Ga2Co3Y in No. 191; DFT-r2SCAN (remark: metallic, and in good metals electrons carry most of the heat); Pugh's ratio B/G 2.25; longitudinal wave velocity 5.26 km/s; shear-wave speed c_s 2.78 km/s; mean acoustic wave velocity 3.11 km/s; Debye temperature θ_D 377 K; κ_ph,min 1.0 W/mK
perovskite TmLaO3; DFT-r2SCAN; Pugh's ratio B/G 2.11; longitudinal wave velocity 5.63 km/s; shear-wave speed c_s 3.04 km/s; mean acoustic wave velocity 3.39 km/s; Debye temperature θ_D 412 K; κ_ph,min 1.1 W/mK
Pt2Y6Se3S in No. 12; DFT-r2SCAN (remark: metallic, and in good metals electrons carry most of the heat); Pugh's ratio B/G 2.04; longitudinal wave velocity 4.26 km/s; shear-wave speed c_s 2.32 km/s; mean acoustic wave velocity 2.59 km/s; Debye temperature θ_D 266 K; κ_ph,min 0.59 W/mK
delta-Er2S3 in No. 11; DFT-r2SCAN; Pugh's ratio B/G 2.08; longitudinal wave velocity 4.47 km/s; shear-wave speed c_s 2.42 km/s; mean acoustic wave velocity 2.70 km/s; Debye temperature θ_D 282 K; κ_ph,min 0.64 W/mK
CoGa2TeO8 in Cmmm; r²SCAN+U; Pugh's ratio B/G 1.87; longitudinal wave velocity 7.53 km/s; shear-wave speed c_s 4.20 km/s; mean acoustic wave velocity 4.68 km/s; Debye temperature θ_D 646 K; κ_ph,min 1.9 W/mK
Sc7NCl12 in No. 148; DFT-r2SCAN; Pugh's ratio B/G 1.32; longitudinal wave velocity 4.81 km/s; shear-wave speed c_s 2.96 km/s; mean acoustic wave velocity 3.26 km/s; Debye temperature θ_D 350 K; κ_ph,min 0.78 W/mK
RhNiZnO4 in No. 74; r²SCAN+U (remark: metallic, and in good metals electrons carry most of the heat); Pugh's ratio B/G 2.98; longitudinal wave velocity 6.37 km/s; shear-wave speed c_s 3.07 km/s; mean acoustic wave velocity 3.45 km/s; Debye temperature θ_D 467 K; κ_ph,min 1.4 W/mK
AlAg3Ca2 in No. 194; DFT-r2SCAN (remark: metallic, and in good metals electrons carry most of the heat); Pugh's ratio B/G 2.06; longitudinal wave velocity 4.31 km/s; shear-wave speed c_s 2.34 km/s; mean acoustic wave velocity 2.61 km/s; Debye temperature θ_D 280 K; κ_ph,min 0.65 W/mK
In4SbSe3 in No. 139; r²SCAN+rVV10 (remark: metallic, and in good metals electrons carry most of the heat); Pugh's ratio B/G 2.31; longitudinal wave velocity 3.79 km/s; shear-wave speed c_s 1.99 km/s; mean acoustic wave velocity 2.22 km/s; Debye temperature θ_D 225 K; κ_ph,min 0.50 W/mK
rhombohedral lacunar spinel Mo4GaSe8; DFT-r2SCAN; Pugh's ratio B/G 1.69; longitudinal wave velocity 4.72 km/s; shear-wave speed c_s 2.71 km/s; mean acoustic wave velocity 3.01 km/s; Debye temperature θ_D 327 K; κ_ph,min 0.75 W/mK
BaEr4Si5O17 in P21/m; DFT-r2SCAN; Pugh's ratio B/G 2.17; longitudinal wave velocity 5.96 km/s; shear-wave speed c_s 3.19 km/s; mean acoustic wave velocity 3.56 km/s; Debye temperature θ_D 449 K; κ_ph,min 1.2 W/mK
La3Mg2In4 in C2/m; DFT-r2SCAN (remark: metallic, and in good metals electrons carry most of the heat); Pugh's ratio B/G 1.41; longitudinal wave velocity 4.00 km/s; shear-wave speed c_s 2.42 km/s; mean acoustic wave velocity 2.67 km/s; Debye temperature θ_D 260 K; κ_ph,min 0.52 W/mK
TaZr3S8 in No. 166; r²SCAN+rVV10 (remark: metallic, and in good metals electrons carry most of the heat); Pugh's ratio B/G 1.80; longitudinal wave velocity 3.99 km/s; shear-wave speed c_s 2.25 km/s; mean acoustic wave velocity 2.50 km/s; Debye temperature θ_D 265 K; κ_ph,min 0.60 W/mK
In3SbTe6 in No. 11; r²SCAN+rVV10; Pugh's ratio B/G 2.25; longitudinal wave velocity 2.50 km/s; shear-wave speed c_s 1.32 km/s; mean acoustic wave velocity 1.48 km/s; Debye temperature θ_D 138 K; κ_ph,min 0.28 W/mK
Ga-1212 GaCu2EuSr2O7; DFT-r2SCAN; Pugh's ratio B/G 2.01; longitudinal wave velocity 5.79 km/s; shear-wave speed c_s 3.17 km/s; mean acoustic wave velocity 3.53 km/s; Debye temperature θ_D 446 K; κ_ph,min 1.2 W/mK
Zn2NF in No. 122; DFT-r2SCAN; Pugh's ratio B/G 5.22; longitudinal wave velocity 4.77 km/s; shear-wave speed c_s 1.87 km/s; mean acoustic wave velocity 2.11 km/s; Debye temperature θ_D 267 K; κ_ph,min 0.85 W/mK
Hf2Ti4TaNb2 in P-1; DFT-r2SCAN (remark: metallic, and in good metals electrons carry most of the heat); Pugh's ratio B/G 2.89; longitudinal wave velocity 4.60 km/s; shear-wave speed c_s 2.24 km/s; mean acoustic wave velocity 2.51 km/s; Debye temperature θ_D 282 K; κ_ph,min 0.71 W/mK
IrCo3Zr4 in No. 47; DFT-r2SCAN (remark: metallic, and in good metals electrons carry most of the heat); Pugh's ratio B/G 2.35; longitudinal wave velocity 5.13 km/s; shear-wave speed c_s 2.68 km/s; mean acoustic wave velocity 2.99 km/s; Debye temperature θ_D 347 K; κ_ph,min 0.88 W/mK
Bi3Ca5F in No. 140; r²SCAN+rVV10; Pugh's ratio B/G 1.52; longitudinal wave velocity 3.74 km/s; shear-wave speed c_s 2.21 km/s; mean acoustic wave velocity 2.45 km/s; Debye temperature θ_D 239 K; κ_ph,min 0.49 W/mK
La6Zn5Ge in Cmmm; DFT-r2SCAN (remark: metallic, and in good metals electrons carry most of the heat); Pugh's ratio B/G 2.03; longitudinal wave velocity 3.64 km/s; shear-wave speed c_s 1.99 km/s; mean acoustic wave velocity 2.21 km/s; Debye temperature θ_D 221 K; κ_ph,min 0.48 W/mK
InNi2U2 in No. 127; DFT-r2SCAN (remark: metallic, and in good metals electrons carry most of the heat); Pugh's ratio B/G 2.86; longitudinal wave velocity 3.56 km/s; shear-wave speed c_s 1.74 km/s; mean acoustic wave velocity 1.95 km/s; Debye temperature θ_D 215 K; κ_ph,min 0.54 W/mK
LiI in P63/mmc; r²SCAN+rVV10; Pugh's ratio B/G 1.72; longitudinal wave velocity 3.12 km/s; shear-wave speed c_s 1.78 km/s; mean acoustic wave velocity 1.98 km/s; Debye temperature θ_D 198 K; κ_ph,min 0.42 W/mK [experiment: LiI (Fm-3m): longitudinal speed of sound = 2.846 km/s (isotropic speed), Debye temperature = 176 K (from elastic constants); LiI (NaCl structure, Fm-3m): transverse speed of sound = 1.609 km/s (polycrystal, derived from elastic constants and density, VRH average)]
SrZrSe3 in Pnma; r²SCAN+rVV10; Pugh's ratio B/G 1.78; longitudinal wave velocity 4.14 km/s; shear-wave speed c_s 2.35 km/s; mean acoustic wave velocity 2.61 km/s; Debye temperature θ_D 263 K; κ_ph,min 0.56 W/mK
Sr2Ru2CP2 in C2/m; DFT-r2SCAN (remark: metallic, and in good metals electrons carry most of the heat); Pugh's ratio B/G 1.85; longitudinal wave velocity 5.23 km/s; shear-wave speed c_s 2.93 km/s; mean acoustic wave velocity 3.26 km/s; Debye temperature θ_D 364 K; κ_ph,min 0.87 W/mK